Simulation summary

HLE16 run on In2Te5 (diindium pentatelluride) (space group I4/m) finished: mean electronic dielectric constant ε_∞ = 9.738, polarization-averaged long-wavelength refractive index = 3.121
r2SCAN + SOC run on C18H24I2 (space group P-1) finished: spin-splitting energy ΔE (VB) = 0.00 meV, valence-band spin-splitting constant = 0.00 eV Å, CB spin splitting = 0.00 meV, spin-splitting coefficient α for conduction electrons = 0.00 eV Å
hybrid DFT (HSE06) run on SnGe11 (space group C222), neutral Ge-site vacancy (VGe) (site 4 of 5), 24-atom cell finished: electronic density of states near the Fermi level (within about 0.4 eV) = 0.195 states/eV per atom
r2SCAN+rVV10 with HSE06 band edges run on Cu3Al(021) [Pmmn]/WS2(0001) [P6_3/mmc] contact (remark: this method failed a lab check: a barrier's change between two metals on one substrate) finished: barrier height Φ_Bn = 0.64 eV, barrier height Φ_Bp = 0.87 eV
TM run on TiSn2S4Se2 (space group P-3m1), on the lattice of HfSn2S4Se2 finished: calculated band gap = 0.52 eV
DFT (r2SCAN) run on InGaAs2(001) covered by LaPt2 finished: energy per unit interface area = 0.17 J/m2
r2SCAN+U+rVV10 run on Na2MnCl5 (space group Cmcm) finished: m*_DOS (electrons) = 11 m_0, N_c at 300 K = 9.1e+20 per cm³, energy offset of the next same-spin conduction band = 0.00 eV, effective mass (holes) = 1.9 m_0, valence-band density-of-states effective mass = 8.3 m_0, effective valence band density of states (300 K) = 6e+20 per cm³
DFT (r2SCAN) run on Ti3NiIr2Ga3 (space group P-62m) finished: bulk elastic modulus = 189 GPa
r2SCAN+rVV10 with HSE06 band edges run on ScPSe3S (space group P-1), Se-site vacancy (VSe), site 2i at 0.12 0.54 0.79 (remark: further charges may be stable) finished: ZPL (e⁻ capture at q = +1) = 1.45 eV, lattice reorganization energy λ (e⁻ capture, initial q = +1) = 0.58 eV, mean phonon energy ħω for electron capture at q = +1 = 33 meV, lower bound on the Huang–Rhys factor S for electron capture in charge state +1 = 17.7, classical nonradiative multiphonon (NMP) barrier for electron capture in charge state +1 = 0.33 eV, emission maximum assuming radiative electron capture by a center of charge +1 = 0.88 eV
N12 run on InAl5 (space group P4/mmm) finished: ρ_0λ along c = 6.102 10⁻¹⁶ Ω m²
r2SCAN+rVV10 run on Na(110) [Im-3m]/BaPdS2(010) [Cmcm] interface (remark: this method failed a lab check: work of separation) finished: work of separation = 0.765 J/m2
DFT (r2SCAN) run on LaTa4O12 (space group Im-3m) finished: average spin moment per O atom including induced moments = 0.08 Bohr magnetons
hybrid DFT (HSE06) run on CaFe3O5 (space group Cmcm) finished: ε_∞ = 5.37, optical refractive index = 2.32, linear birefringence = 0.043, reflectivity below the band gap = 0.158, high-frequency polarizability α_∞ = 13.7 Å³ per formula unit
r2SCAN+rVV10 run on C16Cl6F4 (space group P2_1/c) finished: energy above the hull (EAH) = 174 meV per atom, cohesive energy (E_coh) = 5.49 eV per atom, volumetric mass density = 2.22 g/cc
hybrid DFT (HSE06) run on (11-20) CdInAsS surface (space group R3m), CdInAsS termination above CdInAsS, from the bulk band edges finished: surface IP = 5.46 eV
DFT (PBEsol) run on MnO2 (manganese dioxide) (space group Pnnm), at 4.5 GPa (remark: without LO-TO splitting) finished: highest-frequency Γ mode without LO–TO splitting = 764 cm⁻¹; vs observed: MnO2 (lambda, delithiated spinel, Fd-3m) at ambient pressure: highest zone-centre phonon 640 cm⁻¹ (powder, ex situ Raman mapping)
r2SCAN+D3(BJ) run on AlPSiS (space group P3m1) finished: m_h* (harmonic average over directions) = 0.552 m_0, Voigt–Reuss–Hill shear modulus = 23.67 GPa, Young's modulus (Voigt–Reuss–Hill average) = 58.86 GPa, elastic stiffness coefficient c11 = 151.4 GPa, elastic stiffness coefficient c12 = 32.85 GPa
DFT (r2SCAN) run on Hf2ZrTiN2 (space group Amm2) finished: cell volume per atom = 14.8 Å^3/atom
DFT (r2SCAN) run on Cs2NaCmF6 (space group Fm-3m) finished: energy above the hull (EAH) = 7 meV per atom, cohesive energy (E_coh) = 4.62 eV per atom, volumetric mass density = 5.61 g/cc, total moment μ_tot = 7 μB per formula unit, spin-orbit-corrected formation energy per atom = -3.459 eV per atom
r2SCAN+rVV10 run on C12H21ClN2O (space group P-1) finished: number of electrons in occupied 2p states per C atom = 2.9, occupied C 2p band centre relative to the VBM = -4.99 eV, number of electrons in occupied 1s states per H atom = 0.6, occupied H 1s band centre relative to the VBM = -5.65 eV, number of electrons in occupied 2p states per O atom = 5.0, occupied O 2p band centre relative to the VBM = -4.61 eV
r2SCAN+U run on WP3O9 (space group Cc), at 300 K finished: lattice thermal conductivity along the b axis within a single 100 nm grain = 0.87 W m⁻¹ K⁻¹
r2SCAN+rVV10 run on Ba3AlSe4Cl (space group Pnma) finished: electron band mass = 0.93 m_0
r2SCAN+U run on BaV13O18 (space group P1) finished: main component V_zz of the EFG tensor at Ba = -2.64 ×10²¹ V/m², η of the EFG at Ba = 0.95, absolute value of eQV_zz/h at the barium nucleus = 15.1 MHz, Ba NQR frequency ν_NQR (highest line) = 8.60 MHz
DFT (r2SCAN) run on (11-22) YAu2Zn3 surface (space group P6/mmm) finished: electron work function = 3.83 eV